Simulation summary

Calculations on GeNiSi (F-43m, no. 216) (under biaxial strain of +1% in the (001) plane) with PBEsol yield a density of states within about 0.2 eV of the Fermi level of 0.333 states/eV per atom, a mean Fermi velocity of 7.528 10⁵ m/s, an energy relative to the unstrained cell of 1.183 meV/atom and a mean in-plane stress, positive in tension of 1.543 GPa.

With WC, we obtain for ordered Ge0.25Si0.75 (R3m, no. 160) a computed smallest direct gap of 1.063 eV.

Calculations on LiNbPtZn (F-43m, no. 216) with PBE yield a computed least direct gap of 0.75 eV.

Calculations on LaPdPb2 (P4/mmm, no. 123) with rSCAN (remark: doubtful: it includes the strain energy of another functional's geometry) yield an energy of mixing from LaPb3 and LaPd3 in the Pm-3m structure of 150.8 meV/atom.

With r²SCAN, we obtain for spinel SnGe2N4 a formation energy of 0.03 eV/atom.

With PBE, we obtain for Ni6Fe3Se4S4 (R3m) a volume of 15.3 Å³/atom.

Calculations on KNaF2 (Pnma) with HSE06 yield a computed least direct gap of 8.17 eV.

With r²SCAN, we obtain for Ca2AuSb (Fm-3m, no. 225) a formation energy of -1.02 eV/atom.

Calculations on fluorite TiO2 (Fm-3m) with PBEsol yield a hole mass (harmonic mean over directions) of 0.569 m_e, a shear modulus (Hill average) of 87.77 GPa, a Young's modulus (Hill average) of 237.5 GPa, an elastic constant C11 of 629.9 GPa and an elastic constant C44 of 31.43 GPa. When TiO2 (anatase, I41/amd) is measured, the hole mass is 0.8 m_e. When TiO2 (rutile, P42/mnm) is measured, the Young's modulus is 293 GPa (isotropic average). When TiO2 (tetragonal) is measured, the shear modulus is 113 GPa (293 K, polycrystal average from single-crystal data).

With r2SCAN+rVV10, we obtain for Na2SiTe4 (P-1, no. 2) a magnetic moment of 0.00 μB/atom.

Calculations on Sr2TiPbO6 (P4/mmm, no. 123) with PBEsol yield a formation energy of -2.44 eV/atom.

With PET-OMAD-S (machine-learned potential), we obtain for ordered Zn0.5Hg0.5S (P-4m2, no. 115) a transverse speed of sound in a polycrystal of 1.942 km/s and an elastic Debye temperature of 231.6 K.

Calculations on BiMg2O2(PO4) (Cmcm, no. 63) with HSE06 yield a volume of 12.4 Å³/atom. Experimentally, BiMg2O2(PO4) (Pnma) has a volume of 12.25 Å³/atom (diffraction).

Calculations on PbGa2Te4 (I-4, no. 82) with DD-RSH-CAM with spin-orbit coupling yield a computed excess of the least direct gap over the band gap by DD-RSH-CAM of 0.13 eV.

Calculations on zinc-blende BP (F-43m) (+2.4% uniaxial strain along [111], other dimensions held) with GFN1-xTB (tight binding) yield an energy relative to the unstrained cell of 7.742 meV/atom and a uniaxial stress, positive in tension of 8.444 GPa.

With optB88-vdW, we obtain for ordered W0.25Mo0.75S2 (P-6m2, no. 187) (under biaxial strain of -1.6% in the (0001) plane) (remark: doubtful: it includes the strain energy of another functional's geometry) an energy relative to the unstrained cell of 1.594 meV/atom.

With PBE, we obtain for TaTc2P (Fm-3m, no. 225) a density of 11.73 g/cm³, an energy above competing phases of 288 meV/atom, a cohesive energy of 6.62 eV/atom and a states at Fermi level of 0.28 per eV per atom.

With r²SCAN, we obtain for γ-MoC (P-6m2, no. 187) (at 15 gigapascals) a computed band gap of 0.00 eV. Measurements on MoC (phase not stated) at ambient pressure find a band gap of 0 eV (a metal, no gap).

Calculations on In4PAs2Sb (I-42m, no. 121) with PBEsol yield a lowest optical phonon at the zone centre (negative if imaginary) of 47.13 cm⁻¹.

With LDA, we obtain for half-Heusler ZrRuSb (compare: mixture) a volume in LDA of 20.11 Å³ per atom and a formation energy in LDA of -0.575 eV per atom.

Calculations on cubic CsSnBr3 (Pm-3m) with r²SCAN yield a magnetic moment of 0.00 μB/atom.

With r2SCAN+U, we obtain for K2MnO3 (Cmcm, no. 63) a volume of 16.7 Å³/atom.

With PBEsol, we obtain for TiNbS2 (P-6m2) a resistivity at 300 K of 15.8 μΩ cm.

With r²SCAN, we obtain for Cs2MoAs2 (R-3, no. 148) a magnetic moment of 0.00 μB/atom.